Simulation summary

| Formula | Symmetry | Case | Method | Remark | Result | observed |
|---|---|---|---|---|---|---|
| Na2MoO4 | Fddd | element: Na | PBEsol, harmonic | - | edge ratio ν_high/ν_low of the lowest-frequency vibrational band gap calculated with PBEsol (1 if no gap opens) 1.1; PBEsol zero-point energy 59.0 meV/atom; vibrational contribution to the entropy at T = 298 K from DFT-PBEsol 191.1 J/(mol K); average Na vibrational frequency (PBEsol) 156 1/cm; average force constant of the Na atoms from DFT-PBEsol 40 N/m | Na2MoO4 (Fd-3m): standard entropy = 159.4 J/(mol K) (298.15 K, low-temperature calorimetry) |
| cesium calcium indium telluride (CsCaInTe3) | Cmcm, orthorhombic | element: Cs | a learned potential, harmonic, at constant volume, on a structure that the potential relaxed and DFT didn't | - | constant-volume heat capacity C_V at 298 K (MLIP, harmonic approximation) 145.8 J/(mol K) | - |
| bcc sodium (Na) | - | - | DFT (PBEsol) | doubtful | orientation-averaged linear thermal expansion coefficient α_L(300 K) 63.76 10⁻⁶/K; Grüneisen γ(300 K) 1.307; constant-pressure heat capacity (Cp) at 300 K 26.73 J/(mol K); entropy at 298.15 K 49.09 J/(mol K) | linear thermal expansion coefficient = 71 10⁻⁶/K (298 K, CRC Handbook value), Grüneisen parameter = 1.25 (298 K, from thermal expansion data), heat capacity = 28.23 J/(mol K) (single crystal, 298.15 K), standard entropy = 51.05 J/(mol K) (298 K) |
| iron nickel boride (Fe3Ni2B4) | Immm, orthorhombic | - | a learned potential, quasi-harmonic to first order, at constant pressure, on a structure that the potential relaxed and DFT didn't | - | constant-pressure heat capacity at 300 K from a machine-learning potential 171.9 J/(mol K) | - |